Calculated properties

r²SCAN gives recoil-free γ-ray resonance absorption by iridium-193 in Pr3IrO7 in Cmcm, no. 63 an Ir isomer shift relative to Ir metal of -0.16 mm/s.
r2SCAN+rVV10 predicts that Ga24Sb9Se67 glass has a density (d) of 4.787 g/cm³, a mean bond length ⟨d⟩ of 2.473 Å and a per-atom formation energy of -0.375 eV/atom.
r²SCAN gives V2Pd6Pt in C2/m, no. 12 a 46 component of the elastic stiffness tensor in Voigt notation of 0.5 GPa.
HSE06 gives C on Si's site next to Ge on Si's site in β-Si3N4 in P63/m an association energy ((C_Si–Ge_Si)• from C_Si• + Ge_Si×, energy released on pairing) of 0.27 eV, an association energy ((C_Si–Ge_Si)× from C_Si× + Ge_Si×, energy released on pairing) of 0.15 eV, an association energy ((C_Si–Ge_Si)′ from C_Si′ + Ge_Si×, energy released on pairing) of 0.34 eV and an association energy ((C_Si–Ge_Si)′′ from C_Si′′ + Ge_Si×, energy released on pairing) of 0.36 eV.
r²SCAN predicts that TaCuGe24Si32P6 in P1 has a theoretical density of 3.81 g/cm³, an energy above the convex hull of competing phases of 119 meV/atom and an atomisation energy per atom of 4.24 eV/atom.
r2SCAN+U+rVV10 predicts that K3Ag2FeCl9 in C2/m, no. 12 has a distance between the nearest iron and chlorine atoms of 2.35 Å, a distance between the nearest silver and chlorine atoms of 2.52 Å and a distance between the nearest potassium and chlorine atoms of 3.11 Å.
DD-RSH-CAM predicts that Mo substituting for Sn in pyrite-type SnO2 in Pa-3 (12.5% Mo) (remark: doubtful) has a calculated largest Eg near the Fermi energy of 1.796 eV and a calculated energy separation between the highest filled and lowest empty states of 1.796 eV. As measured, undoped SnO2 (rutile, P42/mnm) has a band gap of 3.7 eV.
r²SCAN gives MgIn in P4/mmm, no. 123 a vibrational contribution to the free energy at 50 K of 22 meV/atom, a vibrational contribution to the free energy at 100 K of 16 meV/atom, a vibrational contribution to the free energy at 200 K of -9 meV/atom, a vibrational contribution to the free energy at 298 K of -46 meV/atom, a vibrational contribution to the free energy at 600 K of -204 meV/atom and a vibrational contribution to the free energy at 1000 K of -472 meV/atom.
r²SCAN gives post-perovskite MgGeO3 in Cmcm (-2% biaxial strain in the (010) plane) a volume of 8.8 Å3/atom. In experiments on unstrained MgGeO3 (C2/c), the volume is 10.88 Å³/atom (293 K, diffraction).
r²SCAN gives PdZn5 in Cmmm a 4d orbital population per Pd atom (occupied states) of 9.6, a palladium 4d band centre (filled states only, Fermi level at zero) of -3.68 eV, a 3d orbital population per Zn atom (occupied states) of 10 and a zinc 3d band centre (filled states only, Fermi level at zero) of -7.94 eV.
r2SCAN with HSE06 band edges gives a Ga_S center in chalcopyrite copper thiogallate a PL FWHM (300 K, electron capture, initial charge +1) of 0.24 eV.
HSE06 predicts that lanthanum orthoborate in R3m, no. 160 has a calculated minimum direct band gap of 6.45 eV and a calculated SOC-corrected band gap of 5.72 eV.
HSE06 predicts that a neutral In_K center in K2NaInAs2 in C2/c, no. 15 (24 atoms/cell) has a calculated largest Eg near the Fermi energy of 1.387 eV and a calculated energy separation between the highest filled and lowest empty states of 1.387 eV.
r2SCAN and r2SCAN+rVV10 predicts that Ga2I3 in P21/c has an ε_inf of 5.47, an ε_ion of 17.3, a real part of the refractive index of 2.34, a n_max − n_min of 0.076, a R (below Eg) of 0.161 and an electronic contribution to the polarizability of 26.2 Å³ per formula unit.
r²SCAN predicts that SrIn7Sn4 in P-1, no. 2 has a strontium 4d density of states at the Fermi energy per eV per strontium atom of 0.28, an indium 5s density of states at the Fermi energy per eV per indium atom of 0.10, an indium 5p density of states at the Fermi energy per eV per indium atom of 0.25, a tin 5s density of states at the Fermi energy per eV per tin atom of 0.067 and a tin 5p density of states at the Fermi energy per eV per tin atom of 0.31.
r2SCAN with spin–orbit coupling gives PtGeS3 in C2/m, no. 12 an intrinsic conductivity per unit relaxation time (σ/τ) at T = 900 K of 0.0016 ×10¹⁸ per Ω m s.
r2SCAN+rVV10 gives K4GeSe4 in Pnma, no. 62 an E_f of -1.11 eV/atom.
r2SCAN+U predicts that RbCe2Br7 in Cmmm, no. 65 has a 4p orbital population per Rb atom (occupied states) of 6.0, a Rb 4p-band center vs. VBM (occupied states) of -10.71 eV, a 5d orbital population per Ce atom (occupied states) of 1.6, a 4f orbital population per Ce atom (occupied states) of 1.2, a Ce 4f-band center vs. VBM (occupied states) of -0.17 eV and a 4p orbital population per Br atom (occupied states) of 5.4.
r2SCAN+rVV10 predicts that PTeS3 in P21/c, no. 14 has an average QTAIM atomic volume of P of 11.2 Å³, an average QTAIM atomic volume of Te of 32.8 Å³ and an average QTAIM atomic volume of S of 28.9 Å³.
r2SCAN+rVV10 gives amorphous C43Si31H26 at 2.373 g/cm³ (remark: a learned potential made the glass; this method failed its lab check; its conductivities tend to be low) an Allen–Feldman κ at 600 K of 1.25 W m⁻¹ K⁻¹.
r2SCAN+U gives CuFeAsO6 in C2/c, no. 15 a Pugh's ratio B/G of 2.21, a longitudinal speed of sound of 6.40 km s⁻¹, a transverse sound velocity of 3.40 km s⁻¹, a mean sound speed of 3.80 km s⁻¹, a Debye temperature θD of 529 K and a theoretical minimum κL of 1.6 W m⁻¹ K⁻¹.
HSE06 with spin–orbit coupling gives electrons as charge carriers in BaZnGe in P63/mmc, no. 194 a maximum PF/τ at 300 K of 0.72 ×10¹⁰ W/(m K² s), a maximum PF/τ at 600 K of 3.2 ×10¹⁰ W/(m K² s) and a maximum PF/τ at 900 K of 6.8 ×10¹⁰ W/(m K² s).
r²SCAN predicts that CsHg2GaSe4 in I222, no. 23 (remark: without LO-TO splitting) has a maximum zone-center phonon frequency (no LO-TO splitting) of 246 cm^-1.
r²SCAN gives Pd3TlH in Pm-3m an unscreened intraband plasma energy of 2.72 eV, an interband transition threshold of 0.71 eV, a plasmonic figure of merit −ε′/ε″ at 633 nm of 0.47, a total solar absorptance of an opaque surface of 38 %, a fraction of daylight transmitted by a 10-nm-thick film of 16 % and a mean imaginary part of the interband dielectric function from 800 to 2500 nm of 17.
r²SCAN gives MgPt5P in P4/mmm a phonon energy at 50% accumulation of the 77 K electrical resistivity of 11 meV.
r2SCAN with spin–orbit coupling gives electrons in Al2SiO5 in Pnnm a thermopower S with 1e+18 carriers/cm³ at 900 K of -539 uV/K, a thermopower S with 1e+19 carriers/cm³ at 900 K of -342 uV/K and a thermopower S with 1e+20 carriers/cm³ at 900 K of -160 uV/K.
r2SCAN+rVV10 gives K2Cd3Ge2S8 in C2, no. 5 a mh* at 17° from [10−1] of 1.0 m0, a hole effective mass along the b axis of 1.1 m0 and a mh* at 19° from [101] of 1.1 m0.
MS-B86bl gives a neutral V_Ag center in Ti5AgAl4 in P4/mmm, no. 123 (40 atoms/cell) a density of states N(E) averaged over approximately EF ± 0.4 eV of 0.877 states/eV per atom.
HSE06 predicts that Zr2CSn in R-3m has a calculated energy band gap of 0.00 eV.
LAK gives HfZrAu2 in P4mm a volume of 20.5 Å3/atom.
PBEsol predicts that AgAuGa2S4 in P2221, no. 17 (superlattice with 2/2 periodicity) has a volume of 21.2 Å3/atom.
PBEsol gives disilver selenide in P-3m1, no. 164 a calculated energy band gap of 0.00 eV. In the lab, Ag2Se (β, orthorhombic, P212121) shows a band gap of 0.15 eV (bulk).